Simulation summary

## cadmium polonide [F-43m]
r2SCAN results
shear modulus μ: 11 GPa
E: 31 GPa

## Sc<sub>6</sub>CSe<sub>5</sub> [C2/m]
r2SCAN results
shear modulus μ: 55.1 GPa
E: 137 GPa
Poisson ratio: 0.24
mass density: 4.87 g/cm³
inverse volume compressibility: 87.5 GPa
universal anisotropy index (5G_V/G<sub>R</sub> + K<sub>V</sub>/K<sub>R</sub> − 6): 0.15

## ZnInGaSe<sub>2</sub>S<sub>2</sub> [C2]
r2SCAN results
shear modulus μ: 23.4 GPa
E: 59.2 GPa
Poisson ratio: 0.26
mass density: 4.59 g/cm³
inverse volume compressibility: 41.8 GPa
universal anisotropy index (5G_V/G<sub>R</sub> + K<sub>V</sub>/K<sub>R</sub> − 6): 1.0

## ScZr2Au [Immm]
r2SCAN results
shear modulus μ: 40.6 GPa
E: 107 GPa
Poisson ratio: 0.31
mass density: 8.38 g/cm³
inverse volume compressibility: 95.0 GPa
universal anisotropy index (5G_V/G<sub>R</sub> + K<sub>V</sub>/K<sub>R</sub> − 6): 0.34

## Ca16GeV15O48 [P-1]
r²SCAN+U results
shear modulus μ: 96 GPa
E: 246 GPa

## Pt<sub>2</sub>ZrIn [Fm-3m]
r2SCAN results
shear modulus μ: 23.1 GPa
E: 66.3 GPa
Poisson ratio: 0.44
mass density: 13.7 g/cm³
inverse volume compressibility: 174 GPa
universal anisotropy index (5G_V/G<sub>R</sub> + K<sub>V</sub>/K<sub>R</sub> − 6): 4.9

## Tc<sub>2</sub>Al [I4/mmm]
r2SCAN results
shear modulus μ: 133 GPa
E: 338 GPa
Poisson ratio: 0.27
mass density: 8.87 g/cm³
inverse volume compressibility: 244 GPa
universal anisotropy index (5G_V/G<sub>R</sub> + K<sub>V</sub>/K<sub>R</sub> − 6): 0.88
measured: density 8.895 g/cm³ (X-ray)

## PtSc<sub>6</sub>Se<sub>5</sub> [C2/m]
r2SCAN results
shear modulus μ: 49.6 GPa
E: 121 GPa
Poisson ratio: 0.22
mass density: 5.72 g/cm³
inverse volume compressibility: 70.6 GPa
universal anisotropy index (5G_V/G<sub>R</sub> + K<sub>V</sub>/K<sub>R</sub> − 6): 0.29

## orthorhombic bismuth chromite
r²SCAN+U results
shear modulus μ: 87.7 GPa
E: 228 GPa
Poisson ratio: 0.30
mass density: 8.80 g/cm³
inverse volume compressibility: 190 GPa
universal anisotropy index (5G_V/G<sub>R</sub> + K<sub>V</sub>/K<sub>R</sub> − 6): 0.16
measured: BiCrO3 (perovskite, C2/c): density 8.715 g/cm³ (from unit-cell volume)

## Ba4Co6F19 [C2]
r²SCAN+U results
shear modulus μ: 28.7 GPa
E: 75.1 GPa
Poisson ratio: 0.31
mass density: 5.00 g/cm³
inverse volume compressibility: 65.2 GPa
universal anisotropy index (5G_V/G<sub>R</sub> + K<sub>V</sub>/K<sub>R</sub> − 6): 0.06

## CuCo<sub>5</sub>Te<sub>8</sub> [F-43m]
r2SCAN results
shear modulus μ: 36 GPa
E: 92 GPa

## SrLa3Se4 [Cmmm]
r²SCAN+rVV10 results
shear modulus μ: 36.6 GPa
E: 93.2 GPa
Poisson ratio: 0.27
mass density: 5.97 g/cm³
inverse volume compressibility: 67.9 GPa
universal anisotropy index (5G_V/G<sub>R</sub> + K<sub>V</sub>/K<sub>R</sub> − 6): 2.2

## PrLuSe3 [Cmcm]
r²SCAN+rVV10 results
shear modulus μ: 35.2 GPa
E: 90.8 GPa
Poisson ratio: 0.29
mass density: 7.06 g/cm³
inverse volume compressibility: 72.0 GPa
universal anisotropy index (5G_V/G<sub>R</sub> + K<sub>V</sub>/K<sub>R</sub> − 6): 0.45

## BaPt2 [Fd-3m]
r2SCAN results
shear modulus μ: 41.0 GPa
E: 110 GPa
Poisson ratio: 0.34
mass density: 13.7 g/cm³
inverse volume compressibility: 116 GPa
universal anisotropy index (5G_V/G<sub>R</sub> + K<sub>V</sub>/K<sub>R</sub> − 6): 0.07

## Cu2GaAlTe2S2 [C2]
r2SCAN results
shear modulus μ: 31 GPa
E: 80 GPa

## ScSnO<sub>2</sub>F [P4mm]
r2SCAN results
shear modulus μ: 29.6 GPa
E: 75.2 GPa
Poisson ratio: 0.27
mass density: 4.85 g/cm³
inverse volume compressibility: 36.7 GPa
universal anisotropy index (5G_V/G<sub>R</sub> + K<sub>V</sub>/K<sub>R</sub> − 6): 5.6

## C5H12CdCl3N [Cc]
r²SCAN+rVV10 results
shear modulus μ: 9.6 GPa
E: 24.3 GPa
Poisson ratio: 0.27
mass density: 2.20 g/cm³
inverse volume compressibility: 17.3 GPa
universal anisotropy index (5G_V/G<sub>R</sub> + K<sub>V</sub>/K<sub>R</sub> − 6): 0.27

## Ni<sub>2</sub>Pd<sub>2</sub>GeSi [P4mm]
r2SCAN results
shear modulus μ: 67.5 GPa
E: 181 GPa
Poisson ratio: 0.34
mass density: 9.15 g/cm³
inverse volume compressibility: 186 GPa
universal anisotropy index (5G_V/G<sub>R</sub> + K<sub>V</sub>/K<sub>R</sub> − 6): 0.62

## Ag<sub>2</sub>AuSb [P4/mmm]
r2SCAN results
shear modulus μ: 16.6 GPa
E: 47.0 GPa
Poisson ratio: 0.42
mass density: 11.5 g/cm³
inverse volume compressibility: 97.6 GPa
universal anisotropy index (5G_V/G<sub>R</sub> + K<sub>V</sub>/K<sub>R</sub> − 6): 0.34

## Fe<sub>4</sub>Ir [I4/m]
r2SCAN results
shear modulus μ: 88 GPa
E: 230 GPa

## HoOs<sub>2</sub>Si<sub>2</sub> [I4/mmm]
r2SCAN results
shear modulus μ: 91.0 GPa
E: 234 GPa
Poisson ratio: 0.29
mass density: 12.1 g/cm³
inverse volume compressibility: 182 GPa
universal anisotropy index (5G_V/G<sub>R</sub> + K<sub>V</sub>/K<sub>R</sub> − 6): 0.15

## Ba<sub>6</sub>Ir<sub>2</sub>Au [P-31m]
r2SCAN results
shear modulus μ: 8.8 GPa
E: 23.2 GPa
Poisson ratio: 0.32
mass density: 5.93 g/cm³
inverse volume compressibility: 20.7 GPa
universal anisotropy index (5G_V/G<sub>R</sub> + K<sub>V</sub>/K<sub>R</sub> − 6): 0.19

## AuIrS<sub>2</sub> [P6<sub>3</sub>/mmc]
r2SCAN results
shear modulus μ: 40.4 GPa
E: 110 GPa
Poisson ratio: 0.36
mass density: 9.79 g/cm³
inverse volume compressibility: 123 GPa
universal anisotropy index (5G_V/G<sub>R</sub> + K<sub>V</sub>/K<sub>R</sub> − 6): 2.1

## Tc<sub>4</sub>Al<sub>11</sub> [P-1]
r2SCAN results
shear modulus μ: 89 GPa
E: 223 GPa

## MgAg<sub>5</sub>In<sub>2</sub> [I4/mmm]
r2SCAN results
shear modulus μ: 18.3 GPa
E: 51.2 GPa
Poisson ratio: 0.40
mass density: 8.83 g/cm³
inverse volume compressibility: 83.3 GPa
universal anisotropy index (5G_V/G<sub>R</sub> + K<sub>V</sub>/K<sub>R</sub> − 6): 17

## Sc<sub>3</sub>Te<sub>3</sub>Se [I4<sub>1</sub>32]
r²SCAN+rVV10 results
shear modulus μ: 36.8 GPa
E: 89.5 GPa
Poisson ratio: 0.22
mass density: 5.38 g/cm³
inverse volume compressibility: 52.7 GPa
universal anisotropy index (5G_V/G<sub>R</sub> + K<sub>V</sub>/K<sub>R</sub> − 6): 0.20

## Sc<sub>2</sub>MgHf [R-3m]
r2SCAN results
shear modulus μ: 36.0 GPa
E: 90.3 GPa
Poisson ratio: 0.25
mass density: 5.13 g/cm³
inverse volume compressibility: 61.2 GPa
universal anisotropy index (5G_V/G<sub>R</sub> + K<sub>V</sub>/K<sub>R</sub> − 6): 1.9

## CoGa<sub>3</sub>O<sub>6</sub> [P2<sub>1</sub>/m]
r2SCAN results
shear modulus μ: 86 GPa
E: 225 GPa

## TbPtIn [P-62m]
r2SCAN results
shear modulus μ: 34.6 GPa
E: 94.1 GPa
Poisson ratio: 0.36
mass density: 12 g/cm³
inverse volume compressibility: 109 GPa
universal anisotropy index (5G_V/G<sub>R</sub> + K<sub>V</sub>/K<sub>R</sub> − 6): 0.84

## Mn<sub>3</sub>Pt [I4/mmm]
r2SCAN results
shear modulus μ: 71.5 GPa
E: 180 GPa
Poisson ratio: 0.26
mass density: 10.2 g/cm³
inverse volume compressibility: 124 GPa
universal anisotropy index (5G_V/G<sub>R</sub> + K<sub>V</sub>/K<sub>R</sub> − 6): 1.1
measured: Mn3Pt (Pm-3m): bulk modulus 111 GPa

## LiAlO2 [I41/amd]
r2SCAN results
shear modulus μ: 142 GPa
E: 335 GPa
Poisson ratio: 0.17
mass density: 3.53 g/cm³
inverse volume compressibility: 167 GPa
universal anisotropy index (5G_V/G<sub>R</sub> + K<sub>V</sub>/K<sub>R</sub> − 6): 0.67
measured: density 3.51 g/cm³ (δ)

## calcite-type nickel carbonate
r²SCAN+U results
shear modulus μ: 77.4 GPa
E: 197 GPa
Poisson ratio: 0.27
mass density: 4.38 g/cm³
inverse volume compressibility: 140 GPa
universal anisotropy index (5G_V/G<sub>R</sub> + K<sub>V</sub>/K<sub>R</sub> − 6): 0.70
measured: density 4.3886 g/cm³ (X-ray density), bulk modulus 131 GPa (calcite structure, powder, 300 K, high-pressure energy-dispersive XRD)